crystal; symmetry; case; method; remark; result; experiment
Cs2CaCdP2; P-4m2; -; r²SCAN+rVV10; -; E_form -0.79 eV/atom; -
CsLa(SO4)2; P21/c; (100) surface, ending in Cs over 2 O; r²SCAN; -; mean in-plane tensile surface stress 0.1 N/m; -
Cs2Hg2UTe4; P2/m; -; r²SCAN+rVV10; -; "hole effective mass along the b axis 0.47 mₑ; effective hole mass along a direction tilted 5° from the c axis 30 mₑ"; -
rhombohedral W2Ti3Si2C7; No. 160; -; GGA-PBEsol; -; V/N 12.1 A^3/atom; -
rhombohedral In2Sc5; No. 166; -; r²SCAN; -; "unscreened Drude plasma frequency ħω_p 1.98 eV; lowest unscreened intraband plasma energy over electric-field directions 1.62 eV; lowest plasmon energy ħω_pl 12.75 eV; localized surface plasmon resonance quality factor −ε1/ε2 at 633 nm 0.01; total solar absorptance of an opaque surface 46 %; T_vis of a 10 nm film 28 %"; -
orthorhombic FeSeO4 (iron(II) selenate); No. 63; -; r²SCAN+U shifted to the HSE06 gap; -; "n(0) 1.87; high-frequency dielectric constant ε∞ 3.49; refractive index at 589 nm 1.91; Δn(λ → ∞) 0.027; refractive-index anisotropy at 589 nm 0.027; direct optical absorption onset E_onset at 1 μm⁻¹ 3.50 eV"; -
BaCu9Ge4; I4/mcm; -; r²SCAN; -; bulk modulus 114 GPa; -
cubic CsSrCl3; Pm-3m; holes; r²SCAN with spin–orbit coupling; -; "600 K Seebeck coefficient when doped to 1e+18 carriers per cubic centimeter 815 uV/K; 600 K Seebeck coefficient when doped to 1e+19 carriers per cubic centimeter 616 uV/K; 600 K Seebeck coefficient when doped to 1e+20 carriers per cubic centimeter 418 uV/K; 600 K Seebeck coefficient when doped to 1e+21 carriers per cubic centimeter 221 uV/K"; -
r-BN; R3m; +2% biaxial strain in the (0001) plane, other dimensions held; LDA; without LO-TO splitting; top zone-centre optical mode 1305 cm^-1; unstrained BN (rhombohedral, ABC stacking, R3m): highest zone-centre phonon = 1366 cm⁻¹ (powder, Raman spectroscopy)
Ta65N35 glass (at.%); -; -; r²SCAN; "a learned potential made the glass; some cells are partly ordered"; "phonon heat capacity Cv(500 K) in the harmonic approximation 0.190 kJ/(kg K); phonon heat capacity Cv(600 K) in the harmonic approximation 0.193 kJ/(kg K)"; -
hexagonal indium nitride; -; -; HSE06 with spin–orbit coupling; -; "conductivity-to-relaxation-time ratio (undoped, a direction, 600 K) 0.0091 ×10¹⁸ per Ω m s; conductivity-to-relaxation-time ratio (undoped, a direction, 900 K) 0.14 ×10¹⁸ per Ω m s; intrinsic c-axis conductivity per unit relaxation time (σc/τ) at T = 600 K 0.0096 ×10¹⁸ per Ω m s; intrinsic c-axis conductivity per unit relaxation time (σc/τ) at T = 900 K 0.15 ×10¹⁸ per Ω m s"; -
hexagonal Ru2B3; No. 194; -; r²SCAN with the coupling to phonons; -; electronic heat capacity coefficient calculated with r2SCAN, after any correction for spin-orbit interaction 2.45 mJ/(mol K²); -
Na2TlInI4; P2/m; -; r²SCAN; -; "softest optical mode frequency at q = 0 (negative if unstable) 25.74 cm^-1; average high-frequency dielectric constant 4.287; zero-frequency electronic refractive index (directional average) 2.071"; -
monoclinic Ni5CoRh4; No. 12; -; r²SCAN+rVV10; -; "electronic density of states near the Fermi level (within about 0.2 eV) 0.899 states/eV per atom; spin polarization near the Fermi level -50.50 %; highest spin magnetic moment among all atomic sites 2.195 Bohr magnetons"; -
tetragonal Sc3Co2B2N3; No. 139; -; r²SCAN; -; "number of 2p electrons per nitrogen atom in filled states 4.2; centre of gravity of the occupied N 2p states with respect to the Fermi energy -4.46 eV"; -
cubic InNi4Nd; No. 216; -; GGA-PBEsol; -; "electronic density of states near the Fermi level (within about 0.2 eV) 1.860 states/eV per atom; spin polarization near the Fermi level 72.07 %; highest spin magnetic moment among all atomic sites 3.027 Bohr magnetons"; -
orthorhombic Mg2GeO4 (magnesium orthogermanate); No. 62; XPS Mg 2p signal, reference: magnesium, in space group 194; r²SCAN; -; "binding energy relative to the valence band maximum 47.78 eV; core-level shift -1.72 eV; initial-state BE shift -4.19 eV; final-state relaxation component of ΔBE 2.47 eV"; -
orthorhombic FeLi4As2; No. 71; -; LDA; -; "electronic density of states near the Fermi level (within about 0.2 eV) 0.499 states/eV per atom; spin polarization near the Fermi level -37.86 %; polycrystalline shear modulus in the Voigt-Reuss-Hill approximation 5.49 GPa; E_VRH 14.73 GPa; highest spin magnetic moment among all atomic sites 2.497 Bohr magnetons; magneto-crystalline anisotropy energy per atom (positive values indicate an easy axis) 0.283 meV atom⁻¹"; -
orthorhombic SrSeBr; No. 64; -; r²SCAN+rVV10; -; "mean Bader basin volume V_Bader of Sr 18.9 Å^3; mean Bader basin volume V_Bader of Se 34.4 Å^3; mean Bader basin volume V_Bader of Br 37.0 Å^3"; -
orthorhombic SnRb2O2; No. 19; -; r²SCAN; -; "ω_max 624 cm^-1; ωLO,max at Γ 624 cm^-1; DOS-weighted average phonon frequency ωav 194 cm^-1; Debye temperature ΘD based on the mean phonon frequency ⟨ω⟩ 372 K; widest gap in the phonon density of states 104 cm^-1; zero-point energy (ZPE) 36.1 meV atom⁻¹"; -
tetragonal Zn2MgO3; No. 139; biaxial ε∥ = +0.75%, (001) plane; rigid-ion Morse (force field); -; V/N 9.3 A^3/atom; -
tetragonal Cu5Fe4; No. 139; -; PBEsol+SOC; -; theoretical band-gap energy 0.00 eV; -
Ag2CuP4O12; C2/c; -; r²SCAN; -; net magnetic moment μ 0.05 Bohr magnetons per atom; -
monoclinic NiSc2Si2; No. 12; -; r²SCAN; -; theoretical band-gap energy 0.00 eV; -